r2SCAN+rVV10 run on HoAgTe2 [P-421m] finished: constant-volume heat capacity (Cv, 50 K) = 57.2 J/(mol K), constant-volume heat capacity (Cv, 100 K) = 84.4 J/(mol K), constant-volume heat capacity (Cv, 200 K) = 95.6 J/(mol K), constant-volume heat capacity (Cv, 298 K) = 98.0 J/(mol K), constant-volume heat capacity (Cv, 600 K) = 99.2 J/(mol K), constant-volume heat capacity (Cv, 1000 K) = 99.6 J/(mol K)
r2SCAN run on Y4IrIn [F-43m] finished: constant-volume heat capacity (Cv, 50 K) = 69.6 J/(mol K), constant-volume heat capacity (Cv, 100 K) = 118.8 J/(mol K), constant-volume heat capacity (Cv, 200 K) = 141.0 J/(mol K), constant-volume heat capacity (Cv, 298 K) = 145.8 J/(mol K), constant-volume heat capacity (Cv, 600 K) = 148.8 J/(mol K), constant-volume heat capacity (Cv, 1000 K) = 149.4 J/(mol K)
r2SCAN run on LiErSe2 [R-3m] finished: constant-volume heat capacity (Cv, 50 K) = 34.8 J/(mol K), constant-volume heat capacity (Cv, 100 K) = 70.8 J/(mol K), constant-volume heat capacity (Cv, 200 K) = 90.8 J/(mol K), constant-volume heat capacity (Cv, 298 K) = 95.6 J/(mol K), constant-volume heat capacity (Cv, 600 K) = 98.8 J/(mol K), constant-volume heat capacity (Cv, 1000 K) = 99.2 J/(mol K)
r2SCAN run on Rh3Te4 [C2/m] finished: constant-volume heat capacity (Cv, 50 K) = 68.6 J/(mol K), constant-volume heat capacity (Cv, 100 K) = 130.2 J/(mol K), constant-volume heat capacity (Cv, 200 K) = 161.7 J/(mol K), constant-volume heat capacity (Cv, 298 K) = 168.7 J/(mol K), constant-volume heat capacity (Cv, 600 K) = 172.9 J/(mol K), constant-volume heat capacity (Cv, 1000 K) = 174.3 J/(mol K)
r2SCAN+rVV10 run on ScSbSe3 [P21/m] finished: constant-volume heat capacity (Cv, 50 K) = 46.0 J/(mol K), constant-volume heat capacity (Cv, 100 K) = 88.5 J/(mol K), constant-volume heat capacity (Cv, 200 K) = 113.5 J/(mol K), constant-volume heat capacity (Cv, 298 K) = 119.5 J/(mol K), constant-volume heat capacity (Cv, 600 K) = 123.5 J/(mol K), constant-volume heat capacity (Cv, 1000 K) = 124.0 J/(mol K)
r2SCAN+rVV10 run on Ca4GeSe5 [I4] finished: constant-volume heat capacity (Cv, 50 K) = 85 J/(mol K), constant-volume heat capacity (Cv, 100 K) = 174 J/(mol K), constant-volume heat capacity (Cv, 200 K) = 226 J/(mol K), constant-volume heat capacity (Cv, 298 K) = 238 J/(mol K), constant-volume heat capacity (Cv, 600 K) = 247 J/(mol K), constant-volume heat capacity (Cv, 1000 K) = 248 J/(mol K)
r2SCAN run on Co3MnTe4 [P-43m] finished: constant-volume heat capacity (Cv, 50 K) = 79.2 J/(mol K), constant-volume heat capacity (Cv, 100 K) = 143.2 J/(mol K), constant-volume heat capacity (Cv, 200 K) = 181.6 J/(mol K), constant-volume heat capacity (Cv, 298 K) = 191.2 J/(mol K), constant-volume heat capacity (Cv, 600 K) = 197.6 J/(mol K), constant-volume heat capacity (Cv, 1000 K) = 198.4 J/(mol K)
r2SCAN run on SrCr2P2 [I4/mmm] finished: constant-volume heat capacity (Cv, 50 K) = 28.0 J/(mol K), constant-volume heat capacity (Cv, 100 K) = 65.5 J/(mol K), constant-volume heat capacity (Cv, 200 K) = 101.0 J/(mol K), constant-volume heat capacity (Cv, 298 K) = 113.0 J/(mol K), constant-volume heat capacity (Cv, 600 K) = 121.5 J/(mol K), constant-volume heat capacity (Cv, 1000 K) = 123.5 J/(mol K)
r2SCAN+rVV10 run on In3Se4 [R-3m] finished: constant-volume heat capacity (Cv, 50 K) = 79.1 J/(mol K), constant-volume heat capacity (Cv, 100 K) = 134.4 J/(mol K), constant-volume heat capacity (Cv, 200 K) = 162.4 J/(mol K), constant-volume heat capacity (Cv, 298 K) = 168.7 J/(mol K), constant-volume heat capacity (Cv, 600 K) = 172.9 J/(mol K), constant-volume heat capacity (Cv, 1000 K) = 174.3 J/(mol K)
r2SCAN run on CdVO3Cl [Pnma] finished: constant-volume heat capacity (Cv, 50 K) = 30.6 J/(mol K), constant-volume heat capacity (Cv, 100 K) = 64.8 J/(mol K), constant-volume heat capacity (Cv, 200 K) = 100.8 J/(mol K), constant-volume heat capacity (Cv, 298 K) = 118.2 J/(mol K), constant-volume heat capacity (Cv, 600 K) = 138.6 J/(mol K), constant-volume heat capacity (Cv, 1000 K) = 145.2 J/(mol K)
r2SCAN run on ordered inverse spinel MgIn2O4 [P4122] finished: constant-volume heat capacity (Cv, 50 K) = 18.9 J/(mol K), constant-volume heat capacity (Cv, 100 K) = 51.8 J/(mol K), constant-volume heat capacity (Cv, 200 K) = 107.1 J/(mol K), constant-volume heat capacity (Cv, 298 K) = 135.8 J/(mol K), constant-volume heat capacity (Cv, 600 K) = 163.1 J/(mol K), constant-volume heat capacity (Cv, 1000 K) = 170.1 J/(mol K)
r2SCAN+rVV10 run on Mg3In2S6 [R3] finished: constant-volume heat capacity (Cv, 50 K) = 66 J/(mol K), constant-volume heat capacity (Cv, 100 K) = 134 J/(mol K), constant-volume heat capacity (Cv, 200 K) = 214 J/(mol K), constant-volume heat capacity (Cv, 298 K) = 244 J/(mol K), constant-volume heat capacity (Cv, 600 K) = 266 J/(mol K), constant-volume heat capacity (Cv, 1000 K) = 272 J/(mol K)
r2SCAN+U run on spinel ZnFe2O4 finished: constant-volume heat capacity (Cv, 50 K) = 14.7 J/(mol K), constant-volume heat capacity (Cv, 100 K) = 49.0 J/(mol K), constant-volume heat capacity (Cv, 200 K) = 106.4 J/(mol K), constant-volume heat capacity (Cv, 298 K) = 135.1 J/(mol K), constant-volume heat capacity (Cv, 600 K) = 163.1 J/(mol K), constant-volume heat capacity (Cv, 1000 K) = 170.1 J/(mol K) [experimental value: heat capacity 138 J/(mol K) (powder, 298.15 K, adiabatic calorimetry)]
r2SCAN+rVV10 run on MgZnSe2 [Pnma] finished: constant-volume heat capacity (Cv, 50 K) = 34.0 J/(mol K), constant-volume heat capacity (Cv, 100 K) = 63.2 J/(mol K), constant-volume heat capacity (Cv, 200 K) = 86.4 J/(mol K), constant-volume heat capacity (Cv, 298 K) = 93.2 J/(mol K), constant-volume heat capacity (Cv, 600 K) = 98.0 J/(mol K), constant-volume heat capacity (Cv, 1000 K) = 99.2 J/(mol K)
r2SCAN run on AgVAsO6 [C2/c] finished: constant-volume heat capacity (Cv, 50 K) = 24.3 J/(mol K), constant-volume heat capacity (Cv, 100 K) = 61.2 J/(mol K), constant-volume heat capacity (Cv, 200 K) = 124.2 J/(mol K), constant-volume heat capacity (Cv, 298 K) = 162.9 J/(mol K), constant-volume heat capacity (Cv, 600 K) = 205.2 J/(mol K), constant-volume heat capacity (Cv, 1000 K) = 216.9 J/(mol K)
r2SCAN+rVV10 run on Ba2SiS4 [P21/m] finished: constant-volume heat capacity (Cv, 50 K) = 53.9 J/(mol K), constant-volume heat capacity (Cv, 100 K) = 100.1 J/(mol K), constant-volume heat capacity (Cv, 200 K) = 140.0 J/(mol K), constant-volume heat capacity (Cv, 298 K) = 155.4 J/(mol K), constant-volume heat capacity (Cv, 600 K) = 169.4 J/(mol K), constant-volume heat capacity (Cv, 1000 K) = 172.9 J/(mol K)